- hexagonal CeCrGe3 (P6_3/mmc, #194): r²SCAN field gradient Vzz (Cr) -1.00 ×10²¹ V/m², field gradient's asymmetry (Cr) 0.00, quadrupole coupling size (Cr) 3.64 MHz, highest NQR line (Cr) 1.82 MHz, field gradient Vzz (Ge) -2.70 ×10²¹ V/m², field gradient's asymmetry (Ge) 0.15
- tetragonal MgCdSn2As4 (I-4, #82): r2SCAN+rVV10 and r2SCAN elastic constant (C16) 0.6 GPa
- tetragonal Ag5InSn (P4/mmm, #123): r²SCAN unscreened plasma energy of free electrons 7.64 eV, least unscreened plasma energy over polarisations 7.54 eV, lowest plasmon 8.43 eV, plasmonic quality −ε1/ε2 at 633 nm 1.4, sunlight absorbed by an opaque piece 20 %, daylight through a 10 nm film 37 %
- triclinic LiV(SO4)2 (P1, #1): r2SCAN+U energy above hull 16 meV/atom, density 2.78 g/cm³
- orthorhombic ScNb2In3 (Cmmm, #65): r²SCAN density 7.881 g/cm³, mean distance to the nearest neighbour 2.964 Å, lattice constant a 4.290 Å, lattice constant b 12.67 Å, lattice constant c 4.459 Å, mean distance from the Nb site to its 12 nearest neighbours 3.047 Å
- La4Sb2AsTe (P2/m): r2SCAN+rVV10 bulk modulus 62 GPa
- ZrHfN2 (P3m1): WC (remark: doubtful: it includes the strain energy of another functional's geometry) formation energy -1.91 eV/atom
- TiAl3-type VPt3, uniaxial strain ∥ [110]: +1.5%: MEAM (force field) volume 14.6 Å³/atom; vs experiment: unstrained VPt3 (I4/mmm): volume = 14.36 Å³/atom (diffraction)
- monoclinic K2La2PaS6 (C2/m, #12): r2SCAN+rVV10 electrons per atom (filled shells, Pa 5f) 1.8, band centre from the valence band top (filled shells, Pa 5f) -1.29 eV, electrons per atom (filled shells, S 3p) 4.7, band centre from the valence band top (filled shells, S 3p) -3.34 eV
- BaMgPt2Zn (I-4m2): r²SCAN bulk modulus 79 GPa
- orthorhombic VNiRuPt (Pmmm, #47): r²SCAN unscreened plasma energy of free electrons 4.82 eV, least unscreened plasma energy over polarisations 4.64 eV, plasmonic quality −ε1/ε2 at 633 nm 0.01, sunlight absorbed by an opaque piece 34 %, daylight through a 10 nm film 8 %, width of hyperbolic range 0.00 eV
- BaSrMg2Si2 (P4mm): r²SCAN (remark: metallic, and in good metals electrons carry most of the heat) bulk over shear modulus 1.40, longitudinal sound speed 4.84 km/s, transverse sound speed 2.93 km/s, mean sound speed 3.24 km/s, Debye temperature 321 K, minimum lattice thermal conductivity 0.66 W/(m K)
- rhombohedral BaRhIr2Ga4 (R-3m, #166): r²SCAN field gradient Vzz (Ba) -7.67 ×10²¹ V/m², field gradient's asymmetry (Ba) 0.00, quadrupole coupling size (Ba) 43.8 MHz, highest NQR line (Ba) 21.9 MHz, field gradient Vzz (Rh) -2.12 ×10²¹ V/m², field gradient's asymmetry (Rh) 0.00
- orthorhombic KBa2AsO5 (Immm, #71): r²SCAN formation energy -2.16 eV/atom
- orthorhombic Ti2Zn2Sn (Cmmm, #65): r²SCAN electrons per atom (filled shells, Sn 5p) 3.3, band centre from the Fermi level (filled shells, Sn 5p) -3.74 eV
- CaFeB4 (Pbam): r²SCAN (remark: metallic, and in good metals electrons carry most of the heat) bulk over shear modulus 0.99, longitudinal sound speed 10.2 km/s, transverse sound speed 6.71 km/s, mean sound speed 7.35 km/s, Debye temperature 1037 K, minimum lattice thermal conductivity 3.0 W/(m K)
- tetragonal Tl2ZnSnTe4 (I-42m, #121): r2SCAN+rVV10 mean Bader basin volume (Tl) 28.9 Å³, mean Bader basin volume (Zn) 16.3 Å³, mean Bader basin volume (Sn) 23.4 Å³, mean Bader basin volume (Te) 38.7 Å³
- monoclinic AgPt2S4 (P2/m, #10), conduction electrons: r2SCAN + spin-orbit coupling (remark: The undoped crystal's own electrons and holes change the coefficient by 10 μV/K or more up to 10¹⁸ per cm³ at 600 K and up to 10¹⁹ at 900 K, and the second set's often at heavier doping and lower temperature too. Those values hang on the gap, and on giving electrons and holes the same relaxation time. r2SCAN usually makes a gap too narrow. HSE06 gives these bands a gap of 1.12 eV) Seebeck coefficient at 900 K (doping 1e+18 per cm³) -210 μV/K, Seebeck coefficient at 900 K (doping 1e+19 per cm³) -330 μV/K, Seebeck coefficient at 900 K (doping 1e+20 per cm³) -242 μV/K, Seebeck coefficient at 900 K (doping 1e+21 per cm³) -103 μV/K
- monoclinic BiRhTe (P2_1/c, #14): r²SCAN interband ε2 (3 eV) 19, interband ε2 (5 eV) 6.9
- orthorhombic Ti6InSn (Amm2, #38): r²SCAN density 5.97 g/cm³
- rhombohedral VTiCN (R3m, #160), at 2.5 GPa: AM05 volume 9.0 Å³/atom
- Cs3Na2I5 (Immm): r2SCAN+rVV10 nearest neighbours (Na–I) 3.08 Å, nearest neighbours (Cs–I) 3.88 Å
- alpha-strontium carbodiimide, Mn substitutional on Sr: HSE06 transition level above valence band (+2/+1) 0.01 eV, transition level below conduction band (+2/+1) 4.83 eV, transition level above valence band (+1/0) 0.96 eV, transition level below conduction band (+1/0) 3.88 eV
- cubic Pt3Al (Pm-3m, #221): HISS+SOC lowest optical phonon at the zone centre (negative if imaginary) 118.4 cm⁻¹